Crystal & Space group & System & Functional & Remark & Result & experiment \\
\hline
Ti4Pd & I4/mmm & - & DFT (r2SCAN) & - & density 5.98 g/cm^3; decomposition energy (negative if stable) 40 meV per atom; E_coh per atom 4.80 eV/atom; N(EF) 0.87 per eV per atom & - \\
La4Ag3Sn & I4/mmm, no. 139 & - & DFT (r2SCAN) & - & 5s orbital population per Sn atom (occupied states) 1.4; occupied Sn 5s band center relative to the Fermi level -7.27 eV; 5p orbital population per Sn atom (occupied states) 2.9; occupied Sn 5p band center relative to the Fermi level -1.78 eV & - \\
Ba2ZrWO6 & I4/mmm & - & r2SCAN+U shifted to the HSE06 gap & - & long-wavelength refractive index 2.34; electronic contribution to the dielectric constant 5.46; optical constant n at 589 nm 2.61; birefringence in the long-wavelength limit 0.044; birefringence value (Δn) at λ = 589 nm 0.164; E_onset (direct absorption, α = 1/μm) 2.48 eV & - \\
PdHf11N16 & P2, no. 3 & - & r2SCANh & - & formation energy from the elements -1.52 eV/atom & - \\
Ca6Co(CN2)2N3 & P21212, no. 18 & - & r2SCAN and PBEsol+U & signs depend on the cell's orientation & piezoelectric strain coefficient d14 -44.9 pC/N; piezoelectric strain coefficient d25 -2.1 pC/N; piezoelectric strain coefficient d36 -4.6 pC/N & - \\
Mo3B2 & P4/mbm & - & DFT (r2SCAN) & - & ρ × λ (worst axis) 10.3 ×10⁻¹⁶ Ω m² & - \\
HfPt6Si4 & P-6m2, no. 187 & - & hybrid DFT (HSE06) & - & formation energy from the elements -0.90 eV/atom & - \\
Ag3ZnIn & P-1, no. 2 & - & DFT (r2SCAN) & - & formation energy from the elements -0.02 eV/atom & - \\
(001)-oriented CaIr2Si2 surface & I4/mmm, no. 139 & terminated by a half layer of Ca over Si & DFT (r2SCAN) & - & scalar surface stress ½ Tr f (positive if tensile) 0.4 N/m & - \\
1T-RhTe2 & P-3m1, no. 164 & - & PBEsol+SOC & - & a-axis resistivity at 300 K 23 micro-ohm cm; resistivity ρc at T = 300 K 42 micro-ohm cm & - \\
La3FeSi3 & C2/m & - & DFT (r2SCAN) & - & main component Vzz of the EFG tensor at Fe -0.75 ×10²¹ V/m²; Fe-site field-gradient asymmetry parameter 0.41 & - \\
BaAg2In9 & P6/mmm, no. 191 & - & DFT (r2SCAN) & - & 5p orbital population per Ba atom (occupied states) 6.0; occupied Ba 5p band center relative to the Fermi level -14.84 eV; 4d orbital population per Ag atom (occupied states) 9.7; occupied Ag 4d band center relative to the Fermi level -5.82 eV; 5s orbital population per In atom (occupied states) 1.3; occupied In 5s band center relative to the Fermi level -5.11 eV & - \\
C4H10INO & P21/c & - & r2SCAN+rVV10 & - & unsigned quadrupole coupling constant (QCC) of N 0.815 MHz; highest NQR transition frequency for N 0.808 MHz; main component Vzz of the EFG tensor at I 8.13 ×10²¹ V/m²; I-site field-gradient asymmetry parameter 0.60; unsigned quadrupole coupling constant (QCC) of I 135 MHz; highest NQR transition frequency for I 38.2 MHz & - \\
L12 TiPd3 & Pm-3m, no. 221 & - & vdW-DF2 & - & average volume per atom 16.4 Å³ per atom & volume = 13.94 Å³/atom (diffraction) \\
magnesium ditelluride (110) (Pa-3)/yttrium orthoaluminate (100) (Pnma) heterostructure & - & - & r2SCAN+rVV10 with HSE06 band edges & - & hole barrier from MgTe2 into YAlO3 3.84 eV; electron barrier from YAlO3 into MgTe2 -1.77 eV & - \\
Li3V5O10 & P-1 & - & r2SCAN+U & - & electron effective mass at 13° from [1−11] 3.5 m0; electron effective mass at 21° from [1−1−1] 4.4 m0; electron effective mass at 18° from [11−1] 36 m0 & - \\
BaHfV2O8 & P-3m1 & +1% biaxial strain in the (10-10) plane & HSE06+BSE & - & binding energy Eb of the lowest-energy direct exciton 1.330 eV; lowest bright exciton energy 3.338 eV; BSE refractive index at 589 nm 2.042 & - \\
Fe5Ti3O12 & P1 & - & r2SCAN+U & - & formation energy from the elements -2.35 eV/atom & - \\
Li2EuSiO4 & P3121, no. 152 & - & hybrid DFT (HSE06) & - & calculated minimum direct band gap 2.40 eV & - \\
reznitskyite (CaMgVO4F) & - & - & DFT (r2SCAN) & - & nearest-neighbour bond length d(V–O) 1.70 Å; nearest-neighbour bond length d(Mg–F) 1.92 Å; nearest-neighbour bond length d(Ca–F) 2.25 Å & - \\
AgGaGe2O6 & C2/c, no. 15 & - & DFT (r2SCAN) & - & main component Vzz of the EFG tensor at Ge -3.79 ×10²¹ V/m²; Ge-site field-gradient asymmetry parameter 0.25; unsigned quadrupole coupling constant (QCC) of Ge 18.0 MHz; highest NQR transition frequency for Ge 2.98 MHz & - \\
CaIn2Te4 & I422, no. 97 & - & DFT (r2SCAN) & - & conduction-band effective mass 0.23 m0 & - \\
Ta2NiRh & I4/mmm & - & DFT (r2SCAN) & - & ρ × λ (worst axis) 7.97 ×10⁻¹⁶ Ω m² & - \\
HfTiB4 & P6/mmm & - & TM & - & N(E) within ~0.2 eV of EF 0.122 states/eV per atom & - \\